DFT results

zirconium rhodium silicide Zr4RhSi (space group I422, #97) / r2SCAN / hyperbolic bandwidth: 0.00 eV / ⟨ε2^inter⟩ (800–2500 nm): 56
HfTaS2Te2 (space group P3m1, #156), neutral Ta-on-Te antisite (next to 3 Ta), 24-atom host supercell, chemical potentials taken from the elemental phases / MACE-MPA-0 (machine-learned potential) (remark: doubtful: it includes the strain energy of another functional's geometry) / formation enthalpy: 3.2 eV
skutterudite Sn3Ir2S3 / HSE06 / computed direct band gap: 1.36 eV
wurtzite boron monoarsenide, conduction electrons / HSE06+SOC / S at carrier concentration 1e+18 cm⁻³ and T = 900 K: -696 uV/K / S at carrier concentration 1e+19 cm⁻³ and T = 900 K: -498 uV/K / S at carrier concentration 1e+20 cm⁻³ and T = 900 K: -306 uV/K / S at carrier concentration 1e+21 cm⁻³ and T = 900 K: -146 uV/K
cesium copper manganese chloride Cs2CuMnCl6 (space group P4/nmm, #129) / r2SCAN+U+rVV10 / Cs c-axis RMS displacement at 298 K: 0.138 Å / u_rms,⊥c(Cs, 298 K): 0.127 Å / Cu c-axis RMS displacement at 298 K: 0.183 Å / u_rms,⊥c(Cu, 298 K): 0.095 Å / Mn c-axis RMS displacement at 298 K: 0.106 Å / u_rms,⊥c(Mn, 298 K): 0.114 Å
YBi2O4Br (space group P4/mmm, #123), holes / HSE06+SOC / peak thermoelectric power factor per relaxation time at room temperature for a thermopower magnitude of 100 μV/K or more: 10 ×10¹⁰ W/(m K² s)
monoclinic Cu2SnS3 (010) covered by cubic SrHg (110) / r2SCAN+rVV10 (remark: this method failed a lab check: work of separation) / interfacial work of separation: 1.98 J m⁻²
aluminum vanadium chloride Al2VCl8 (space group C2/c, #15) / r2SCAN+U+rVV10 / pressure coefficient of the band gap dE_g/dP: -19.3 meV/GPa / computed ∂Eg/∂(ln V): 0.22 eV / computed direct-gap volume deformation potential aV: 0.22 eV / d(log moment)/d(log volume): 0.00 / incompressibility K: 11.5 GPa
F-43m InP(100) on F-43m CdSe(100), fit 4 / r2SCAN+rVV10 / minimum atom–atom separation across the interface: 2.52 Å
thallium indium vanadium bromide Tl2InVBr6 (space group P-1, #2) / r2SCAN+U+rVV10 / NN V–Br separation: 2.54 Å / NN In–Br separation: 3.13 Å / NN Tl–Br separation: 3.32 Å
InAl4P2As3 (space group I-4m2), Cd substituting for In, 1 in 5 / r2SCAN+rVV10 / substitutional energy: 1.1 eV
GdAg7HgSn3Te4Se8 (space group P1, #1) / r2SCAN+rVV10 (remark: the magnetic order is undecided) / net magnetic moment μ: 0.3 μB/atom
cubic caesium perchlorate / r2SCAN / NN Cl–O separation: 1.45 Å / NN Cs–O separation: 3.33 Å
V4C2InSn (space group P-6m2, #187) / PBEsol (remark: doubtful: the average over energy may be far from the value at the Fermi level itself, and can even change the other way) / D(E) averaged from about 0.2 eV below to about 0.2 eV above EF: 0.714 states/eV per atom
lithium gallium diselenide (space group Pccm, #49), Pccm configuration, 50% heteroatomic pairs / rev-vdW-DF2 / cell volume per atom: 24 A^3/atom [observed: LiGaSe2 (Pna21): volume 22.98 Å³/atom (diffraction)]
gold gallium telluride AuGaTe2 (space group P1, #1), -1% (001) biaxial strain / r2SCAN+D3(BJ) / lowest q = 0 optical phonon frequency ν_opt (minus sign if imaginary): 27.03 1/cm
α-monocalcium silicate (space group C2/c, #15), Li-for-Ca substitution, Wyckoff position 4e at (0, 0.66, 0.25) / r2SCAN with HSE06 band edges (remark: further charges may be stable) / (0/-1) acceptor level above the valence band: 1.78 eV / (0/-1) acceptor level below the conduction band: 4.76 eV
CsAgBrF (space group P6_3mc, #186) / r2SCAN+rVV10 / cell volume per atom: 29 A^3/atom
Y2C on 3C-SiC(001) / r2SCAN with HSE06 band edges (remark: this method failed its lab check) / Schottky barrier height for electrons: 0.56 eV / Schottky barrier height for holes: 1.66 eV
rock-salt burnt lime, +2% (110) biaxial strain / PET-OMat-S+D3(BJ) (machine-learned potential) / lowest q = 0 optical phonon frequency ν_opt (minus sign if imaginary): 230.0 1/cm
strontium calcium silver fluoride SrCaAg2F6 (space group P2_1/c, #14) / r2SCAN / C46: 1.6 GPa
Cs6HBr2Cl3 (space group C2/m) / HSE06 / computed band gap Eg: 4.2 eV
WC-type molybdenum monocarbide / r2SCAN / E_form: -0.2 eV/atom [observed: formation enthalpy -8.4 kJ/mol, or -0.0435 eV/atom (simple hexagonal, 298 K)]
ordered Ba0.25Sr0.75S (space group Cmmm, #65) / r2SCAN+rVV10 / vibrational free energy at 50 K: 28 meV/atom / vibrational free energy at 100 K: 24 meV/atom / vibrational free energy at 200 K: 4 meV/atom / vibrational free energy at 298 K: -27 meV/atom / vibrational free energy at 600 K: -166 meV/atom / vibrational free energy at 1000 K: -410 meV/atom
In (101) on a ZnAl2O4 (001) (spinel structure) substrate / r2SCAN+rVV10 with HSE06 band edges / Schottky barrier height for electrons: 2.17 eV
wurtz-stannite AgCd2GaS4 (100) covered by hexagonal NbN (10-12) / r2SCAN+rVV10 / closest atomic contact across the interface: 2.42 Å / interface dipole barrier: -0.761 eV
Sr2MnHfSe5 (space group Cmc21) / r2SCAN+rVV10 / avg. Bader charge (Sr): 1.52 e / avg. Bader charge (Mn): 1.07 e / avg. Bader charge (Hf): 2.11 e / avg. Bader charge (Se): -1.25 e
2H-molybdenum sulfoselenide, Re-for-Mo substitution, defect formation energy minimized over growth conditions / r2SCAN+rVV10 with HSE06 band edges / defect formation energy at mid-gap: 0.73 eV
ScAu/AlN (0001) Schottky junction / r2SCAN with HSE06 band edges (remark: this method failed its lab check) / Schottky barrier height for electrons: 2.82 eV / Schottky barrier height for holes: 2.78 eV
barium hafnium sulfide Ba4Hf3S10 (space group I4/mmm, #139) / HSE06+SOC / intrinsic a-axis thermopower at 900 K: -623 uV/K / undoped thermopower at 900 K with ∇T along c: 863 uV/K
Sc5GeTe4(10-11) surface (space group R-3m, #166) / r2SCAN+rVV10 / surface energy γ: 1.0 J m⁻²
Sc6Ge2SbSe3 (space group C2/m, #12) / r2SCAN / cell volume per atom: 22 A^3/atom